Simulation summary

Mg3BN3 (magnesium boron nitride) (#123), uniaxially strained by +2% along [001]
functional: r2SCAN
softest optical mode frequency at q = 0 (negative if unstable): 153.4 1/cm

h-boron nitride (#194), N 1s level
functional: HSE06
binding energy with respect to the top of the valence band: 395.35 eV

Mg12Zn2In3Ga (#174)
functional: HSE06
atomic volume: 21.3 A^3/atom

MgS (F-43m)
functional: PBEsol, with HSE06's band energies
ambipolar mobility μa: 16.2 cm2/V·s

Pd8In2P (#123)
functional: r2SCAN
occupation n_3p per P atom: 3.5
phosphorus 3p band centre (filled states only, Fermi level at zero): -5.24 eV

FeIrZn (Imm2)
functional: r2SCAN
Vzz at the Fe nucleus: 1.64 ×10²¹ V/m²
Vzz at the Zn nucleus: 3.03 ×10²¹ V/m²
asymmetry parameter η of the Zn EFG tensor: 0.18
magnitude of CQ(Zn): 8.94 MHz
highest zero-field quadrupole resonance frequency of the Zn nuclei: 2.66 MHz

Sr2PdSb2 (#12)
functional: r²SCAN+rVV10
position of the reflectivity dip: 520 nm
reflectance at the dip: 37 %

H4ZnO2Br2 (#12)
functional: HISS
calculated band gap Eg: 5.25 eV

K3La3PaS8 (#166)
functional: r²SCAN+rVV10 shifted to the HSE06 gap
long-wavelength refractive index: 2.08
high-frequency dielectric constant ε∞: 4.33
refractive index at a wavelength of 589 nm: 2.14
Δn(λ → ∞): 0.155
589 nm birefringence: 0.213
direct absorption edge (α = 1 μm⁻¹): 2.00 eV

Cs4Au (221) (#65)
functional: r²SCAN+rVV10
vacuum work function: 1.91 eV

Sr2WTiO6 (#12)
functional: optB88-vdW
remark: doubtful: it includes the strain energy of another functional's geometry
formation enthalpy: -3.12 eV atom⁻¹

weberite-type Y3TaO7 (#20), vacant oxygen site, Wyckoff position 8c at (0.18, 0.37, 0.54)
functional: r²SCAN with HSE06 band edges
remark: further charges may be stable
charge-state transition level (2+/-) referenced to the VBM: 3.96 eV
charge-state transition level (2+/-) under the CBM: 1.18 eV
charge-state transition level (-/2-) referenced to the VBM: 4.49 eV
charge-state transition level (-/2-) under the CBM: 0.65 eV

LaBi6RuO8(NO3)8 (#8)
functional: r²SCAN+rVV10
atomic volume: 12.8 A^3/atom

P-6m2 TaN(10-11) on Fd-3m ZnAl2O4(110), fit 2
functional: r²SCAN+rVV10 with HSE06 band edges
remark: this method failed a lab check: a barrier's change between two metals on one substrate
electron injection barrier: 2.12 eV
hole injection barrier: 3.92 eV

BaAl2Si2O8 (barium aluminosilicate) (#14), at T = 300 K
functional: r2SCAN
3rd-order/2nd-order force ratio in percent for thermal displacements with classical statistics: 13
percentage contribution of four-phonon processes to the scattering of heat-carrying phonons: 8
percentage of lattice thermal conductivity from wave-like tunnelling: 13

Mg2InPN4 (#31), small electron polaron
functional: r2SCAN
remark: no self-trapped carrier was found
polaron binding energy: 0.00 eV

Rb3Cu5Se5 (#44)
functional: r²SCAN+rVV10
polarised reflectance contrast ΔR at 633 nm: 4 points

La2CdPbO4Br2 (#38)
functional: SG4
remark: doubtful: it includes the strain energy of another functional's geometry
enthalpy of mixing ΔH_mix from the I4mm end members LaPbO2Br and LaCdO2Br: -3.177 meV atom⁻¹

Gd5Y3O12 (#24)
functional: HSE06
high-frequency dielectric constant ε∞: 3.62
index of refraction: 1.90
refractive index anisotropy (Δn): 0.000
reflectance in the transparent region below the gap: 0.097
electronic polarisability: 34.4 Å³ per formula unit

YCl2F (#71)
functional: r²SCAN+rVV10
mean Bader effective charge QB of Y: 2.28 e
mean Bader effective charge QB of Cl: -0.74 e
mean Bader effective charge QB of F: -0.81 e

GaVO4 (Cmcm)
functional: PBEsol+U
mean high-frequency relative permittivity: 4.449
static refractive index n(0) averaged over directions: 2.109

Zr3Se2Te4 (#164), tin substitutional on zirconium (next to 6 Te), 1 out of 12
functional: rVV10
N(E) within ~0.4 eV of EF: 0.359 states/eV per atom

24R-SiC (R3m)
functional: r²SCAN shifted to the HSE06 gap
no(589 nm): 2.56
refractive index for 589 nm light polarised parallel to the c-axis: 2.59
measured: SiC (4-layer polytype, P63mc): refractive index 2.6834 (at 691 nm, along c, 300 K, Shaffer's dispersion data); SiC (phase not stated): refractive index 2.68 (at 496 nm, in the basal plane)

Sr3LaMn2W2O12 (#4)
functional: r²SCAN+U
formation enthalpy: -2.82 eV atom⁻¹

ZrVO3 (#161)
functional: r²SCAN+U
shear modulus G: 70 GPa
modulus of elasticity in tension: 185 GPa

SrPdH4 (Immm)
functional: HSEsol
softest optical mode frequency at q = 0 (negative if unstable): 110.0 1/cm

AgTeOF3 (#86)
functional: r2SCAN
shear modulus G: 12.7 GPa
modulus of elasticity in tension: 34.4 GPa
Poisson ratio: 0.36
mass per unit volume: 5.77 g/cc
hydrostatic bulk modulus: 39.6 GPa
universal elastic anisotropy (AU): 0.28

ZnCdSn2P2As2 (C2), +3% uniaxial strain along [001], other dimensions held
functional: PBEsol
softest optical mode frequency at q = 0 (negative if unstable): 59.26 1/cm

MoAlSi (#43)
functional: r2SCAN
absorption cross section per particle volume (C_abs/V) for a small sphere immersed in water, 400 to 700 nm: 9.4 μm²/μm³
absorption cross section per particle volume (C_abs/V) for a small sphere immersed in water, 700 to 1350 nm: 2.2 μm²/μm³

NdBi2O4Cl (#123), at T = 600 K
functional: r2SCAN
median MFP of heat-carrying phonons: 9.9 nm
median heat-carrier speed: 2.2 km s⁻¹
median relaxation time τ of the heat carriers: 4.9 ps

Rb2ReOCl5 (I4mm)
functional: HSE06
calculated band gap Eg: 2.15 eV

Nb6PtPb (Pm-3)
functional: r2SCAN
net magnetic moment μ: 0.00 μB/atom